Task: estimate the r2SCAN result for monoclinic AlGa5NP5 in Pm.
Answer: cell length a 5.262 Å, b lattice parameter 3.753 Å and c 11.31 Å

Q: What does r²SCAN+D3(BJ) give for orthorhombic PoSZr in Pnma (+2% [100] uniaxial strain)?
A: The cell length a is 6.760 Å, the b lattice parameter is 3.846 Å, the c is 13.26 Å, the ρ is 6.402 g/cm³, the avg. NN distance rNN is 2.699 Å and the shortest Zr–X distance (X in the first shell) is 2.540 Å.

Experiment gives YbIn3 (Pm-3m) a = 4.616 Å (ordered Cu3Au type).
Q: What does r2SCAN give for cubic intermetallic YbIn3 in Pm-3m?
A: The cell length a is 4.605 Å.

Experiment gives NbB (Cmcm) a = 3.297, b = 8.722, c = 3.165 Å (on the paper's own axes).
Task: estimate the PBE0 result for CrB-type niobium monoboride.
Answer: cell length a 3.278 Å, b lattice parameter 8.706 Å and c 3.157 Å

Measurements on Pd2HfAl (Fm-3m) find a = 6.37 Å (L2_1, polycrystal, powder XRD Rietveld).
Q: What does revPBE give for Heusler Pd2HfAl in Fm-3m?
A: The cell length a is 6.466 Å.

Q: What does r2SCAN give for rhombohedral intermetallic PdPt2Bi2 in R-3m (+2% equibiaxial strain in (0001))?
A: The cell length a is 4.283 Å, the c is 20.54 Å, the ρ is 13.96 g/cm³, the avg. NN distance rNN is 2.774 Å, the shortest Bi–X distance (X in the first shell) is 2.769 Å and the d_max from Bi to its first coordination shell is 2.918 Å.

Measurements on Ge3N4 (Fd-3m) find a = 8.213 Å (γ, spinel).
Q: What does optB88-vdW give for gamma-germanium(IV) nitride in Fd-3m?
A: The cell length a is 8.308 Å.

Experimentally, BaMn2Ge2 (I4/mmm) has a = 4.47, c = 10.99 Å.
Q: What does PBEsol give for tetragonal BaMn2Ge2 (barium manganese germanide) in I4/mmm (AFM, alternating (001) planes)?
A: The cell length a is 4.043 Å, the c is 12.40 Å, the ρ is 6.431 g/cm³ and the avg. NN distance rNN is 2.594 Å.

Task: estimate the PBEsol result for tetragonal intermetallic Fe7Co3PdNi3 in P4mm.
Answer: cell length a 2.582 Å, c 23.57 Å, ρ 8.981 g/cm³ and avg. NN distance rNN 2.459 Å

Q: What does r2SCAN give for orthorhombic PdPtB (palladium platinum boride) in Pmn2_1?
A: The cell length a is 3.220 Å, the b lattice parameter is 4.452 Å, the c is 5.419 Å, the ρ is 13.35 g/cm³ and the avg. NN distance rNN is 2.121 Å.

Task: estimate the HSE06+D3 result for Ga2TeSe in P-3m1.
Answer: cell length a 3.922 Å, c 33.59 Å, ρ 5.135 g/cm³, avg. NN distance rNN 2.506 Å, shortest Se–X distance (X in the first shell) 2.507 Å and d_max from Se to its first coordination shell 2.508 Å

In experiments on unstrained CoB (Pnma), the density is 7.25 g/cm³ (single crystal, 291 K, specific gravity).
Q: What does r2SCAN give for tetragonal cobalt monoboride in I4_1/amd (+0.5% equibiaxial strain in (001))?
A: The cell length a is 2.944 Å, the c is 14.19 Å, the ρ is 7.532 g/cm³, the avg. NN distance rNN is 1.918 Å, the shortest B–X distance (X in the first shell) is 1.803 Å and the d_max from B to its first coordination shell is 1.803 Å.

Q: What does r2SCAN give for trigonal intermetallic Ag8Li in P-3m1 (-2.25% [0001] uniaxial strain)?
A: The cell length a is 2.924 Å, the c is 20.52 Å, the ρ is 9.511 g/cm³, the avg. NN distance rNN is 2.815 Å, the shortest Ag–X distance (X in the first shell) is 2.726 Å and the d_max from Ag to its first coordination shell is 2.924 Å.

Q: What does HSE06 give for tetragonal KZn2GaSe4 (potassium zinc gallium selenide) in I-4?
A: The cell length a is 6.019 Å, the c is 11.95 Å, the ρ is 4.262 g/cm³, the avg. NN distance rNN is 2.537 Å and the mean Zn–neighbor distance (4 nearest neighbors) is 2.522 Å.

In the lab, LaC2 (I4/mmm) shows a = 3.94, c = 6.572 Å (body-centred tetragonal).
Task: estimate the PBE result for tetragonal LaC2 in I4/mmm.
Answer: cell length a 3.950 Å and c 6.575 Å

In experiments on Mn2SiO4 (Pnma), a = 10.6, b = 6.258, c = 4.903 Å (diffraction, on the paper's own axes).
Q: What does r2SCAN give for manganese(II) orthosilicate olivine?
A: The cell length a is 10.537 Å and the c is 4.889 Å.